Simulation summary

Crystal, Symmetry, System, Method, Remark, Result, measured
AuAlS2, I4/mcm, -, PET-OMat-S (machine-learned potential), -, cell volume per atom 19.8 A^3/atom, -
wurtz-stannite Ag2CdSnS4, -, -, r2SCAN meta-GGA, -, Fröhlich effective mass for holes 0.81 m0; Fröhlich effective mass for electrons 0.14 m0, -
Cs2HgI4, "P21/m, #11", -, r²SCAN+rVV10, -, VB1–VB2 splitting 0.00 eV, -
Pt2InGa3, "Pn-3m, #224", -, PET-OMat-S (machine-learned potential), -, isotropic shear modulus μ (Hill approximation) 21.97 GPa; Young's modulus (Voigt–Reuss–Hill average) 60.52 GPa; frequency of the highest optical mode at Γ in the computed cell 188.5 cm-1; mixing energy relative to PtIn2 and PtGa2 in the Fm-3m structure 48.37 meV/atom; isotropic Poisson ratio (VRH) 0.378; polycrystalline longitudinal sound velocity 3.321 km s⁻¹, -
AgMnSnS4, "Imma, #74", -, r2SCAN meta-GGA, -, elastic constant C44 35.2 GPa; elastic constant C55 31.1 GPa; elastic constant C66 13.5 GPa, -
NbOClBr2, "C2, #5", uniaxial [100] strain of -2.4%, r²SCAN+D3(BJ), without LO-TO splitting, highest optical phonon frequency at Γ 656 cm-1, -
AgSc(CO3)2, "C2/c, #15", conduction-band electrons, HSE06+SOC, -, maximum power factor divided by relaxation time at room temperature with a Seebeck coefficient magnitude of at least 100 μV/K 12 ×10¹⁰ W/(m K² s), -
CaFeIr, "Imma, #74", -, r2SCAN meta-GGA, -, EFG tensor eigenvalue V_zz for Ca -0.25 ×10²¹ V/m²; asymmetry parameter η of the Ca EFG tensor 0.61; size of the Ca NMR quadrupolar coupling C_Q 0.249 MHz; highest nuclear quadrupole resonance frequency of calcium 0.051 MHz; EFG tensor eigenvalue V_zz for Fe -7.15 ×10²¹ V/m²; asymmetry parameter η of the Fe EFG tensor 0.54, -
K2AgYCl6, P21/c, -, r²SCAN+rVV10, -, EFG tensor eigenvalue V_zz for K -0.70 ×10²¹ V/m²; asymmetry parameter η of the K EFG tensor 0.25; size of the K NMR quadrupolar coupling C_Q 1.02 MHz; highest nuclear quadrupole resonance frequency of potassium 0.514 MHz; EFG tensor eigenvalue V_zz for Ag -1.77 ×10²¹ V/m²; asymmetry parameter η of the Ag EFG tensor 0.89, -
Ca2SnSe3, "P-3m1, #164", "(10-12) surface, Ca2SnSe3-terminated, with Ca2SnSe3 beneath, from the bulk band edges", HSE06 hybrid DFT, -, surface ionisation energy 4.19 eV, -
ScMn2Al, "P4mm, #99", -, r2SCAN meta-GGA, -, number of electrons in occupied 3d states per Sc atom 2.0; band center ε_3d − E_F of occupied Sc states -1.30 eV; number of electrons in occupied 3d states per Mn atom 5.6; band center ε_3d − E_F of occupied Mn states -2.97 eV; number of electrons in occupied 3p states per Al atom 2.7; band center ε_3p − E_F of occupied Al states -2.92 eV, -
CoNi2CuN, "P4/mmm, #123", -, r2SCAN meta-GGA, -, worst-axis resistivity scaling figure of merit ρ_0 × λ 17.0 ×10⁻¹⁶ Ω m²; transport spin polarisation 25 %, -
CsBaCr3F12, "C2/c, #15", -, HSE06 hybrid DFT, -, magnitude of the largest Cr magnetic moment within atomic spheres 2.39 μ_B, -
Rb4P3, "Cmcm, #63", -, r²SCAN+rVV10, -, electron effective mass 1.20 m0, -
BaPbGa4O8, Imm2, -, r²SCAN shifted to the HSE06 gap, -, "E_onset (direct absorption, α = 1/μm) 4.94 eV; calculated absorption onset energy minus bandgap 0.19 eV; E_onset (direct absorption, α = 10/μm) 4.97 eV; direct absorption coefficient at 589 nm 0.00 per μm; ideal solar cell efficiency η (thickness L = 0.5 μm, direct absorption) 0.0 %", -
Ti, "R-3m, #166", -, r2SCAN meta-GGA, -, "ħω_p (intraband, unscreened) 3.99 eV; minimum Drude plasma frequency over polarization directions 3.65 eV; lowest-energy plasmon 6.52 eV; Q_LSP (−ε′/ε″) at 633 nm 0.12; solar-weighted absorptance of an optically thick sample 40 %; luminous transmittance T_lum for a 10 nm thin film 20 %", Ti (P63/mmc): plasma energy 2.52 eV (Drude fit by eye to infrared optical constants)